SrTeCl6 (R-3) was studied in r2SCAN+rVV10, where its conduction-band density-of-states effective mass equals 3.2 m0, its effective density of states for electrons at room temperature equals 1.4e+20 cm⁻³, its energy separation between the two lowest conduction bands equals 0.17 eV, its hole mass equals 5.4 m0, its mh* (DOS) equals 12 m0 and its valence band effective density of states Nv at room temperature equals 1e+21 cm⁻³. Within AM05, Ba2OsBiO6 (R-3) (at p = 6 GPa) (remark: not the ground state) is found to have a volume per atom of 14.6 Å3/atom. D019 ZrNi3 (P63/mmc) was studied in r²SCAN, where its average frequency weighted by the Zr partial VDOS equals 175 cm⁻¹ and its average frequency weighted by the Ni partial VDOS equals 196 cm⁻¹. A neutral fluorine-site vacancy (12-fold site) in Ba2CuF6 (Cmce) (simulation box of 36 atoms) was studied in r2SCAN+D3(BJ)-ATM, where its net magnetic moment of the simulation cell (spin only) equals 3 μB and its highest spin moment of any atom equals 0.633 μB. TiWZn (P4/nmm) was studied in r²SCAN, where its mean interband ε″ (800–2500 nm) equals 42. In experiments on GaTe (P63/mmc), the smallest direct gap is 1.45 eV (film, optical transmission). GaTe (P63/mmc) was studied in HSE06, where its theoretical band gap Eg equals 1.47 eV. CaRh2Al2 (P4/mbm) was studied in r²SCAN, where its theoretical band gap Eg equals 0.00 eV. Within r²SCAN, AgPdInO4 (Imma) (remark: without LO-TO splitting) is found to have a top zone-centre optical mode of 568 cm⁻¹. C13H14F3NO3 (P21) was studied in HSE06, where its theoretical minimum vertical gap between the valence and conduction bands equals 4.84 eV and its theoretical Eg (with SOC) equals 4.84 eV. La3Mg (C2/m) was studied in r²SCAN, where its volume per atom equals 33.7 Å3/atom. CsTlSeO3 (P-3m1) was studied in r2SCAN shifted to the HSE06 gap, where its n(E ⊥ c) at 589 nm equals 2.00 and its real part of the refractive index for E ∥ c at 589 nm equals 1.91. CaY2Po4 (P2/m) was studied in HSE06, where its theoretical minimum vertical gap between the valence and conduction bands equals 0.95 eV, its theoretical Eg (with SOC) equals 0.07 eV and its theoretical lowest direct bandgap including spin-orbit interaction equals 0.07 eV. Within r2SCAN + SOC, ScZrFe2 (P4/mmm) is found to have an orbital magnetic moment of iron with spins along the a axis of 0.057 μB. Within r2SCAN+U+rVV10, Tl2MnBr4Cl2 (I4/mmm) (remark: has imaginary modes) is found to have a most negative phonon frequency of -13 cm⁻¹. MnPt2Cu (I4/mmm) was studied in r²SCAN, where its maximum spin moment within an atomic sphere equals 3.97 μB. Within r²SCAN, La4Pd12Au (Im-3m) is found to have an unscreened intraband plasma energy of 3.55 eV, a lowest bulk plasmon energy of 9.73 eV, a solar absorptance at zero transmittance of 51 %, a visible transmittance T_vis at a film thickness of 10 nm of 22 % and a mean interband ε″ (800–2500 nm) of 17. Electrons in Rb2HgSnTe4 (I-42m) was studied in HSE06 + SOC, where its Seebeck coefficient at 600 K and a carrier concentration of 1e+18 cm⁻³ equals -427 μV/K, its Seebeck coefficient at 600 K and a carrier concentration of 1e+19 cm⁻³ equals -235 μV/K and its Seebeck coefficient at 600 K and a carrier concentration of 1e+20 cm⁻³ equals -89 μV/K. Within HSE06, NaIn2WF8 (C2/m) is found to have a theoretical band gap Eg of 0.89 eV. Within r²SCAN, Zr2Ir5Al (Pbam) is found to have a density of states at the Fermi energy including spin-orbit interaction of 0.51 per eV per atom and a spin-orbit-corrected cohesive energy E_coh of 6.75 eV/atom. SrNiGe2Si (I4mm) was studied in r²SCAN, where its Si-site Vzz equals -3.11 ×10²¹ V/m² and its silicon electric field gradient (EFG) asymmetry parameter equals 0.00. SrH2Cl4 (Fdd2) was studied in diffusion Monte Carlo on cohesion (with LDA's fixed nodes, against r2SCAN+rVV10), where its ΔE_coh (DMC − DFT) equals -0.05 eV/atom. Within r²SCAN, Sc2HfFe (Pnma) is found to have a maximum spin moment within an atomic sphere of 1.59 μB and an E(best non-AM order) − E(best AM order) of -24 meV per magnetic atom. Holes in Ba3Hf2S7 (I4/mmm) was studied in r2SCAN + SOC (remark: The undoped crystal's own electrons and holes change the coefficient by 10 μV/K or more up to 10¹⁸ per cm³ at 900 K, and the second set's often at heavier doping and lower temperature too. Those values hang on the gap, and on giving electrons and holes the same relaxation time. r2SCAN usually makes a gap too narrow. HSE06 gives these bands a gap of 1.49 eV), where its Seebeck coefficient at 600 K and a carrier concentration of 1e+18 cm⁻³ equals 707 μV/K, its Seebeck coefficient at 600 K and a carrier concentration of 1e+19 cm⁻³ equals 509 μV/K, its Seebeck coefficient at 600 K and a carrier concentration of 1e+20 cm⁻³ equals 318 μV/K and its Seebeck coefficient at 600 K and a carrier concentration of 1e+21 cm⁻³ equals 162 μV/K. The gallium-carbon pair (Ga_Si–C_O) in α-quartz SiO2 (P3221) was studied in HSE06 (remark: C_O–Ga_Si(+3) can rearrange into a lower defect; C_O–Ga_Si(+3) may not be converged; C_O–Ga_Si can rearrange into a lower defect; the host may rearrange around C_O–Ga_Si(+3)), where its pair binding energy ((C_O-Ga_Si) (q = +3) from C_O (q = +2) + Ga_Si (q = +1), positive means attraction) equals 6.16 eV. Within r²SCAN, the (10-1) surface plane of In2SnO5 (C2/c) (remark: may be polar) is found to have a γ_surf of 1.69 J/m^2. In3Al3P4As2 (P3m1) (biaxial ε∥ = +1%, (0001) plane) was studied in r²SCAN (remark: doubtful), where its electron effective mass equals 0.12 m0. Within r2SCAN+U, Ag2NiSnF8 (P2/m) is found to have a second-order elastic constant C44 of 10.2 GPa, a second-order elastic constant C55 of 32.5 GPa, a second-order elastic constant C66 of 7.2 GPa, a second-order elastic constant C15 of 9.7 GPa, a second-order elastic constant C25 of 5.7 GPa and a second-order elastic constant C35 of 8.9 GPa. A 2D sheet of SrHI (P4/nmm) (2 layers thick) was studied in r2SCAN+D3(BJ), where its energy of cleavage equals 0.26 J/m^2. Ta2Ru2NiCo3 (C2/m) was studied in GGA-PBEsol, where its DOS within ~0.2 eV of EF equals 1.026 states/eV per atom, its modulus of rigidity (Hill average) equals 137.2 GPa, its Young's modulus E in the Hill approximation equals 353.2 GPa, its ν_VRH equals 0.287, its longitudinal wave velocity of the polycrystalline aggregate equals 5.918 km/s and its transverse acoustic velocity vT in polycrystalline form equals 3.233 km/s. LaYMg2 (Fm-3m) was studied in r²SCAN, where its heat of formation equals -0.12 eV/atom. Within HSE06, Cd4SSe3 (R3m) (+2% biaxial strain in the (0001) plane) is found to have a theoretical lowest direct band-gap energy E_dir of 1.471 eV, an energy relative to the unstrained structure of 6.237 meV/atom and an average in-plane stress (tensile positive) of 1.753 GPa. CoNiCu3 (R-3m) was studied in r²SCAN, where its modulus of rigidity equals 72 GPa and its Young's modulus E equals 191 GPa.